r2SCAN predicts that Sc5Bi2Sb2 (Cmce) has a N(E_F) with SOC of 0.43 per eV per atom.
r2SCAN+rVV10 gives a film of F4̄3m GaP(110) on F4̄3m AlP(110) (remark: this method missed its lab check) an E_c(GaP) - E_c(AlP) of 0.49 eV.
PBE0 gives Y2Te4O11 (C2/c) a ΔH_f of -1.86 eV atom⁻¹.
GFN1-xTB (tight binding) predicts that Ga3AlP4 (R3m) has an average volume per atom of 22.2 A^3/atom.
mTASK predicts that CsNaZn₂P₂ (P4mm) has a hole conductivity effective mass (directional harmonic mean) of 0.546 m_0.
r2SCAN predicts that LuNbOs₂ (P4/mmm) has an electric field gradient V_zz at Lu of -1.82 ×10²¹ V/m², an electric field gradient asymmetry η at the lutetium nucleus of 0.00, a magnitude of the Lu quadrupole coupling constant of 154 MHz, a highest-frequency Lu NQR line of 32.9 MHz, an electric field gradient V_zz at Nb of -1.15 ×10²¹ V/m² and an electric field gradient asymmetry η at the niobium nucleus of 0.00.
r2SCAN+U gives Al₂V₂O₇ (C2/c) a mean Al Bader volume of 3.4 Å³, a mean V Bader volume of 7.8 Å³ and a mean O Bader volume of 14.7 Å³.
vdW-DF3-opt2 predicts that the (110) face of MgScIrNi (F4̄3m) (8.8 Å film) has a calculated E_g of 0.00 eV.
r2SCAN+rVV10 with HSE06 band edges gives P2₁/m Pt₆Si₅(001) deposited on Fm3̄m LiCl(100) (remark: this method failed a lab check: a barrier's change between two metals on one substrate) an E_c − E_F at the interface of 3.87 eV and an E_F − E_v at the interface of 4.03 eV.
r2SCAN + SOC predicts that free holes in ScGa(BO₃)₂ (R3̄) has a maximum S²σ/τ at 300 K of 29 ×10¹⁰ W/(m K² s), a maximum S²σ/τ at 600 K of 53 ×10¹⁰ W/(m K² s) and a maximum S²σ/τ at 900 K of 60 ×10¹⁰ W/(m K² s).
HSE06 predicts that CsFeIrO₆ (P312) has a largest absolute integrated magnetization in any Fe atomic sphere of 3.92 Bohr magnetons and a largest absolute integrated magnetization in any Ir atomic sphere of 0.35 Bohr magnetons.
r2SCAN + SOC gives orthorhombic palladium disulfide (Pbca) (remark: The undoped crystal's own electrons and holes change the coefficient by 10 μV/K or more up to 10¹⁹ per cm³ at 300 K, up to 10²⁰ at 600 K and up to 10²⁰ at 900 K, and the second set's often at heavier doping and lower temperature too. Those values, of which some even have their sign reversed, hang on the gap, and on giving electrons and holes the same relaxation time. r2SCAN usually makes a gap too narrow. HSE06 gives these bands a gap of 0.86 eV) a Seebeck tensor component S_cc at 300 K without doping of 227 μV K⁻¹, a Seebeck tensor component S_cc at 600 K without doping of 200 μV K⁻¹ and a Seebeck tensor component S_cc at 900 K without doping of 189 μV K⁻¹.
r2SCAN gives Ca2Au6Sn (P-3m1) a stiffness matrix element C11 of 105 GPa, a stiffness matrix element C12 of 71.6 GPa, a stiffness matrix element C13 of 80.8 GPa, a stiffness matrix element C33 of 119 GPa, a stiffness matrix element C44 of 26.6 GPa and a stiffness matrix element C14 of 14.5 GPa.
r2SCAN gives Sr3Mg2Cu4 (C2/m) (remark: metallic, and in good metals electrons carry most of the heat) a bulk/shear modulus ratio of 2.51, a P-wave velocity V_P of 3.69 km s⁻¹, a transverse wave speed c_T of 1.88 km s⁻¹, an average acoustic velocity of 2.11 km s⁻¹, a Θ_D of 215 K and a minimum lattice thermal conductivity of 0.49 W/mK.
r2SCAN gives amorphous H₃₀N₃₀Si₄₀ (2.287 g/cm3) (remark: a learned potential made the glass) a static dielectric constant of 7.768.
r2SCAN predicts that BaZn3(CO3)4 (R32) has an O 2p electron count per atom (filled states) of 4.9 and a DOS-weighted average of E − E_VBM over occupied O 2p states of -3.74 eV.
PET-MAD-S 1.6+D3(BJ) (machine-learned potential) gives BeGaAlTe4 (I-4) (+1.6% biaxial strain in the (001) plane, other dimensions held) a lowest zone-centre optic mode frequency (negative when imaginary) of 73.59 cm⁻¹.
r2SCAN predicts that Na₂Cr₂AsSe₆ (C2/m) has an electron effective mass for density of states calculations of 1.7 m_0, a CB effective density of states at 300 K of 5.5e+19 per cm³, a separation between the lowest conduction band and the next one of the same spin of 1.00 eV, an opposite-spin CB edge relative to the overall CB minimum of 1.81 eV, a hole eff. mass of 1.0 m_0 and a hole density-of-states effective mass of 3.4 m_0.
r2SCAN predicts that Y₃SbO₃ (C2/m) has an electron Fröhlich coupling constant of 2.18, an E_b (electron polaron) of 101 meV, an α_h of 1.48, a stabilisation energy of the hole polaron of 69 meV and an effective mass of the hole polaron of 0.59 m_0.
r2SCAN predicts that Zr₂TiN₄ (Fd3̄m) has a calculated smallest valence-to-conduction band separation at the same k-point of 0.93 eV.
Experiment gives PtF4 (Fdd2) a density of 7.08 g/cm³ and a formation enthalpy of -681.2 kJ/mol (at 298 K, by solution calorimetry). r2SCAN predicts that platinum tetrafluoride (PtF₄) (P2₁2₁2₁) has an energy above hull (E_hull) of 49 meV/atom, a cohesive energy (E_coh) of 3.23 eV atom⁻¹, a crystal density of 7.20 g cm⁻³ and an E_form (SOC) of -1.422 eV atom⁻¹.
r2SCAN predicts that YMn₄Ga₈ (I4/mmm) has an Y 4d electron count per atom (filled states) of 2.2, a mean energy of the filled yttrium 4d states measured from the Fermi level of -2.71 eV, a Mn 3d electron count per atom (filled states) of 5.7, a mean energy of the filled manganese 3d states measured from the Fermi level of -2.71 eV, a Ga 4s electron count per atom (filled states) of 1.1 and a mean energy of the filled gallium 4s states measured from the Fermi level of -6.81 eV.
LDA gives Tl2LiAlH6 (Fm-3m) a lowest zone-centre optic mode frequency (negative when imaginary) of 50.03 cm⁻¹, a threshold energy for strong absorption (10 per micrometer) of 2.718 eV, a R(589 nm) of 31.09 %, a refractive index n (λ = 589 nm) of 3.515, a k (589 nm) of 0.134 and a refractive index n (λ = 193 nm) of 0.961.
r2SCAN predicts that TiNi₄P₂ (P4₂/mnm) has a magnon bandwidth W of 52 meV.
HSEsol predicts that Ba₃InS₄Cl (I4/mcm) has a ΔH_f of -2.02 eV atom⁻¹.
HSE06 gives chalcomenite (CuSeO₃·2H₂O) a calculated E_g of 4.15 eV.
r2SCAN+rVV10 with HSE06 band edges gives a Te substitutional on Sb (Te_{Sb}) in chalcostibite copper antimony disulfide (in the growth that favours it most) (remark: further charges may be stable) a formation energy with the Fermi level at midgap of 1.65 eV.
MACE-MPA-0 (machine-learned potential) predicts that BiAg₂GaS₄ (I4̄) (remark: doubtful: the cell is unstable against strain in DFT) has an elastic stiffness coefficient c11 of 52.04 GPa, an elastic stiffness coefficient c12 of 40.49 GPa, an elastic stiffness coefficient c13 of 40.62 GPa, an elastic stiffness coefficient c33 of 51.40 GPa and an elastic stiffness coefficient c44 of -5.63 GPa.
In the lab, unstrained WO3 (P21/c) shows a smallest direct gap of 3.5 eV (direct optical gap, photoelectrochemical). PBEsol predicts that α-tungsten trioxide (P4/nmm) (+0.75% shear strain between [001] and [100]) has a calculated minimum vertical band gap of 0.542 eV.
r2SCAN predicts that Ag₄TeO₅ (I4/m) has a slope of ω(P) for the highest-energy phonon of 5.1 cm-1/GPa, a Grüneisen constant of the highest-frequency vibration of 0.65, a minimum mode Grüneisen parameter for frequencies at or above 50 cm-1 of 0.21 and a modulus of volume elasticity of 86 GPa.
r2SCAN gives Sr₂Cu₂In (Immm) an imaginary part of the interband dielectric function at 0.5 eV of 46, an imaginary part of the interband dielectric function at 0.75 eV of 53, an imaginary part of the interband dielectric function at 1 eV of 54, an imaginary part of the interband dielectric function at 1.25 eV of 38, an imaginary part of the interband dielectric function at 1.5 eV of 17 and an imaginary part of the interband dielectric function at 2 eV of 8.4.
r2SCAN with HSE06's shift predicts that amorphous (Ta₂O₅)₀.₃₆₁(WO₃)₀.₃₂₇(SiO₂)₀.₃₁₃ (remark: a learned potential made the glass) has a calculated Tauc gap of 4.248 eV and a n(633 nm) of 1.921.